Crystal; Space group; Case; Method; Remark; Result; expt.
NaHSe; P21/m; +2.25% shear, axes [001] and [010]; HISS; -; mean electron effective mass 0.29 m_e; -
Ga6NP4As; P3m1; -; LAK; doubtful: the cell isn't fully relaxed; formation energy -0.43 eV/atom; -
Sc2ZrAgN; P4/mmm; -; DFT (r2SCAN); -; bulk modulus 128 GPa; -
AlWO4; C2/m; temperature: 300; hybrid DFT (HSE06); -; lattice thermal conductivity along c at 300 K by the Boltzmann equation in HSE06 26.59 W/(m K); -
ordered TiNiGe0.5Si0.5; R3m; -; SevenNet-l3i5 (machine-learned potential); -; lowest optical phonon at the zone centre (negative if imaginary) 73.43 cm⁻¹; -
CdSe; R3m; p-type carriers; r²SCAN + SOC; The undoped crystal's own electrons and holes change the coefficient by 10 μV/K or more up to 10¹⁸ per cm³ at 900 K, and the second set's often at heavier doping and lower temperature too. Those values hang on the gap, and on giving electrons and holes the same relaxation time. r2SCAN usually makes a gap too narrow. HSE06 gives these bands a gap of 1.44 eV; "highest power factor over relaxation time (300 K) 5.9 ×10¹⁰ W/(m K² s); highest power factor over relaxation time (600 K) 16 ×10¹⁰ W/(m K² s); highest power factor over relaxation time (900 K) 32 ×10¹⁰ W/(m K² s)"; -
La2O3; Pnma; -; DFT (r2SCAN); -; volume 15.8 Å³/atom; La2O3 (Ia-3): volume = 18.62 Å³/atom (diffraction)
orthorhombic Rb2S5(001)/tetragonal CuInSe2(110) heterojunction; -; -; r²SCAN+rVV10 with HSE06 band edges; -; "valence offset (film less substrate) -0.776 eV; conduction offset (film less substrate) 1.24 eV"; -
ordered BeSiAs1.5P0.5; C2; H in an interstitial position, growth conditions most conducive to defect formation; r²SCAN with HSE06 band edges; -; "formation energy with Fermi level at valence band top (charge +1) 1.19 eV; formation energy with Fermi level at valence band top (charge -1) 3.14 eV"; -
MgAl2O4; P3m1; (11-20) surface, ending in half a plane of AlO2 over MgAlO2, from the bulk band edges; DFT (r2SCAN); -; surface ionization energy 6.66 eV; -
SnZnSeTe; Pm; -; DFT (r2SCAN); -; elastic Debye temperature 164.3 K; -
LiCu3Ru2O6; C2/m; -; DFT (r2SCAN); -; largest spin moment within a sphere 1.13 μB; -
LuCuZnAs2; P2/m; (201) surface; DFT (r2SCAN); -; surface ionization energy 3.99 eV; -
Fe2MnAl; I4mm; Fe and Mn on each other's sites, charge: 0; DFT (r2SCAN); -; energy to exchange two nearby atoms 0.11 eV; -
orthorhombic BaTiO3; -; -; SG4; -; computed band gap 2.10 eV; BaTiO3 (perovskite, P4mm): band gap = 3.3 eV (approximate)
BaCu2P2S6; P-1; -; DFT (r2SCAN); -; "strongest infrared line 549 cm-1; strongest infrared line's intensity 1278 km/mol; total infrared intensity 3149 km/mol; highest polar longitudinal frequency 589 cm-1"; -
Zr2Co on InP(001); -; -; r²SCAN with HSE06 band edges; this method failed its lab check; "electron barrier 0.15 eV; hole barrier 1.19 eV"; -
Mg3NF3; Pm-3m; -; DFT (r2SCAN); -; computed band gap 4.47 eV; -
Ba3SnO; Imma; electrons in the conduction band; HSE06 + SOC; -; "highest power factor over relaxation time (with a coefficient of at least 100 microvolt per K, 600 K) 10 ×10¹⁰ W/(m K² s); highest power factor over relaxation time (with a coefficient of at least 100 microvolt per K, 900 K) 22 ×10¹⁰ W/(m K² s)"; -
BaPdZnSn2; P4/nmm; -; DFT (r2SCAN); -; computed band gap 0.00 eV; -
PN2Cl5; P1; -; PET-MAD-S 1.6+D3(BJ) (machine-learned potential); -; formation energy -0.60 eV/atom; -
TbSBr; P21/c; -; hybrid DFT (HSE06); 4f levels left out; computed band gap 3.58 eV; -
Zr2CO; R-3m; (0001) surface, top layer Zr, then C; DFT (r2SCAN); -; work function 4.42 eV; -
cubic SrS(100)/orthorhombic MgTe2O5(010) heterojunction; -; -; r²SCAN+rVV10 with HSE06 band edges; -; "valence offset (film less substrate) 0.378 eV; conduction offset (film less substrate) 0.523 eV"; -